Laboratory data

In the laboratory, Cu2O (Pn-3m, Z = 2, diffraction) shows a volume of the conventional unit cell of 77.77 Å³.
According to lab measurements, BaMgF4 (Cmc21, Z = 4, 100 K, diffraction) has a volume of the conventional unit cell of 346.6 Å³.